| formula | symmetry | case | theory | remark | result | lab value |
|---|---|---|---|---|---|---|
| AlGeTe₃ | R3̄ | - | r²SCAN+rVV10 | - | bulk modulus 29 GPa | - |
| ZrSi2 | Cmcm | +1.5% uniaxial strain along [100] | r2SCAN | - | lowest optical phonon at the zone centre (negative if imaginary) 150.8 cm⁻¹ | - |
| Zn₃Se₂Te | Imm2 | - | PBEsol | - | transverse speed of sound in a polycrystal 2.212 km/s; elastic Debye temperature 254.7 K | - |
| bixbyite In₂O₃ | - | silicon on the indium site next to gallium on the indium site | PBE0 | - | binding energy (positive if they attract) (Ga_In(+1) + Si_In(+1) → Ga_In–Si_In(+2)) 0.59 eV; binding energy (positive if they attract) (Ga_In(0) + Si_In(+1) → Ga_In–Si_In(+1)) 0.17 eV | - |
| Ba₂Ag₂Zn₁₅ | R3̄m | - | r2SCAN | metallic, and in good metals electrons carry most of the heat | bulk over shear modulus 2.13; longitudinal sound speed 3.79 km/s; transverse sound speed 2.03 km/s; mean sound speed 2.27 km/s; Debye temperature 259 K; minimum lattice thermal conductivity 0.64 W/(m K) | - |
| La₃GeS₂ | Immm | (001) surface plane, film thickness 18.8 Å | rMS-RPBEl | - | work function 1.92 eV | - |
| NaCuCrTe3 | P21/m | - | r²SCAN+rVV10 | - | states at Fermi level with spin-orbit coupling 0.30 per eV per atom | - |
| perovskite LaWN₃ | - | - | HSE06 | - | calculated least direct gap 2.27 eV | smallest direct gap = 2.2 eV (powder) |
| Ba₂SnSTe₂Se | Immm | - | MS-PBEl | - | volume 34.8 Å³ per atom | - |
| PdZrF₆ | R3̄ | - | PBEsol+DMFT | - | largest lasting moment of a d shell in the paramagnet 1.850 μB; largest instantaneous moment of a d shell 1.889 μB | - |
| Cs₂ScInSn₃ | Pnma | - | r2SCAN | - | net moment 0.00 μB per atom | - |
| Ni3Al | I4/mmm | - | PBEsol | - | resistivity at 300 K 13.6 μΩ cm | Ni3Al (Pm-3m): resistivity = 32.59 μΩ cm (295 K, property table) |
| MgAgZn2 | Cmmm | - | PBEsol+D3(BJ) | - | density of states within about 0.2 eV of the Fermi level 0.292 states/eV per atom; mean Fermi velocity 10.59 10⁵ m/s | - |
| CaHgSn | P6₃mc | - | r²SCAN+SOC | The undoped crystal's own electrons and holes change the coefficient by 10 μV/K or more up to 10²⁰ per cm³ at 300 K, up to 10²⁰ at 600 K and up to 10²⁰ at 900 K, and the second set's often at heavier doping and lower temperature too. Those values, of which some even have their sign reversed, hang on the overlap, and on giving electrons and holes the same relaxation time. r2SCAN can close a real gap. HSE06 gives these bands no gap | undoped conductivity over relaxation time (300 K) 40 ×10¹⁸ per Ω m s; undoped conductivity over relaxation time (600 K) 45 ×10¹⁸ per Ω m s; undoped conductivity over relaxation time (900 K) 53 ×10¹⁸ per Ω m s | - |
| 2H-SiC | - | p-type transport | PBEsol on HSE06 bands+SOC | - | density of states mass of all valleys at 300 K 1.7 m_e; effective density of states at 300 K 5.4 ×10¹⁹ per cm³; modelled Seebeck coefficient at 1e18 per cm3 at 300 K 520 μV/K; modelled highest power factor at 300 K 41 μW/(cm K²); electronic permittivity 6.40; static permittivity 9.9 | - |
| TaCoZn | Cmcm | - | r2SCAN | - | bulk modulus 209 GPa | - |